{"formula": "Cs3TlCr2Br9", "sg": "P-3m1", "xc": "r2SCAN+U+rVV10", "magnetic moment [Bohr magnetons per atom]": 0.00}
{"formula": "rhombohedral Co3Sn2S2", "sg": "R-3m", "xc": "r2SCANh", "magnetic moment [Bohr magnetons per atom]": 0.43, "experimental value": "saturation moment per atom = 0.1243 μB (powder, magnetisation)"}
{"formula": "trigonal NaLiNpBr6", "sg": "P-31c", "xc": "r2SCAN+rVV10", "magnetic moment [Bohr magnetons per atom]": 0.00}
{"formula": "cubic LiNi2As", "sg": "Fm-3m", "xc": "r²SCAN", "magnetic moment [Bohr magnetons per atom]": 0.00}
{"formula": "rhombohedral Ba6Sr8Ca", "sg": "R-3", "xc": "r²SCAN", "magnetic moment [Bohr magnetons per atom]": 0.00}
{"formula": "monoclinic KVOF3", "sg": "C2/m", "xc": "r2SCAN+U", "magnetic moment [Bohr magnetons per atom]": 0.00}
{"formula": "orthorhombic MnGeN2", "sg": "Pna21", "xc": "r²SCAN", "magnetic moment [Bohr magnetons per atom]": 0.00}
{"formula": "monoclinic Rb3Cu2InF9", "sg": "C2/m", "xc": "r²SCAN", "magnetic moment [Bohr magnetons per atom]": 0.07}
{"formula": "triclinic C32H16CuF12N8Sb2", "sg": "P-1", "xc": "r2SCAN+rVV10", "magnetic moment [Bohr magnetons per atom]": 0.01}
{"formula": "L21 Co2FeSi", "case": "[111] axis strained uniaxially by +1.5%", "xc": "MGGAC", "magnetic moment [Bohr magnetons per atom]": 1.50, "experimental value": "unstrained Co2FeSi (Fm-3m): saturation moment per atom = 1.482 μB (powder, 4.2 K, SQUID magnetometry)"}
{"formula": "cubic Sc12Ni6Cu", "sg": "Im-3", "xc": "r²SCAN", "magnetic moment [Bohr magnetons per atom]": 0.17}
{"formula": "trigonal ScAgPo2", "sg": "P-3m1", "xc": "r2SCAN+rVV10", "magnetic moment [Bohr magnetons per atom]": 0.00}
{"formula": "Si2Se", "sg": "Imma", "xc": "r²SCAN", "magnetic moment [Bohr magnetons per atom]": 0.00}
{"formula": "monoclinic YCu2O4", "sg": "C2/c", "xc": "r²SCAN", "magnetic moment [Bohr magnetons per atom]": 0.00}
{"formula": "tetragonal UCo2Si2", "sg": "I4/mmm", "xc": "r²SCAN", "magnetic moment [Bohr magnetons per atom]": 0.07}
{"formula": "orthorhombic La2MnGe3", "sg": "Fmmm", "xc": "r²SCAN", "magnetic moment [Bohr magnetons per atom]": 0.00}
{"formula": "hexagonal Zr6FeAg2", "sg": "P-62m", "xc": "r²SCAN", "magnetic moment [Bohr magnetons per atom]": 0.00}
{"formula": "triclinic C18H4CuF10N2O4", "sg": "P-1", "xc": "r2SCAN+rVV10", "magnetic moment [Bohr magnetons per atom]": 0.00}
{"formula": "orthorhombic TiSn7O16", "sg": "Cmmm", "xc": "r²SCAN", "magnetic moment [Bohr magnetons per atom]": 0.00}
{"formula": "tetragonal HfTi5In2", "sg": "I4/mmm", "xc": "r²SCAN", "magnetic moment [Bohr magnetons per atom]": 0.00}
{"formula": "rutile-type FeF2", "xc": "revPBE+D3", "remark": "D3 may have made this false; in its own antiferromagnetic order", "magnetic moment [Bohr magnetons per atom]": 0.00, "experimental value": "FeF2 (amorphous): saturation moment per atom = 1.3 μB (film, approximate; saturated at high field, below 21 K, magnetization)"}
{"formula": "triclinic BaSnVF6", "sg": "P1", "xc": "r2SCAN+U", "magnetic moment [Bohr magnetons per atom]": 0.33}
{"formula": "trigonal Fe2Co3Ge", "sg": "P-3m1", "xc": "r²SCAN", "magnetic moment [Bohr magnetons per atom]": 1.83}
{"formula": "monoclinic Mn2SnBr6", "sg": "C2/m", "xc": "r2SCAN+U+rVV10", "magnetic moment [Bohr magnetons per atom]": 0.00}
{"formula": "Ti5Ge3", "sg": "P63/mcm", "xc": "r2SCAN+D3", "magnetic moment [Bohr magnetons per atom]": 0.00}
{"formula": "Heusler TaCo2Al", "case": "(110) plane strained biaxially by +1%", "xc": "OFR2", "magnetic moment [Bohr magnetons per atom]": 0.50, "experimental value": "unstrained TaCo2Al (L2_1, Fm-3m): saturation moment per atom = 0.375 μB"}
{"formula": "monoclinic C6H12MnN8O2", "sg": "C2/c", "xc": "r2SCAN+rVV10", "magnetic moment [Bohr magnetons per atom]": 0.00}
{"formula": "monoclinic Ti2VS4Te2", "sg": "C2/m", "xc": "r2SCAN+D3(BJ)", "magnetic moment [Bohr magnetons per atom]": 0.23}
{"formula": "trigonal KInNbCl6", "sg": "P-31c", "xc": "r2SCAN+rVV10", "magnetic moment [Bohr magnetons per atom]": 0.11}
{"formula": "BaCaRuAlO6", "sg": "F-43m", "xc": "GGA-PBEsol", "remark": "not the ground state", "magnetic moment [Bohr magnetons per atom]": 0.26}
{"formula": "rock-salt AlN", "xc": "HSE06+D3", "magnetic moment [Bohr magnetons per atom]": 0.00}
{"formula": "monoclinic CoNi2", "sg": "C2/c", "xc": "r²SCAN", "magnetic moment [Bohr magnetons per atom]": 1.10}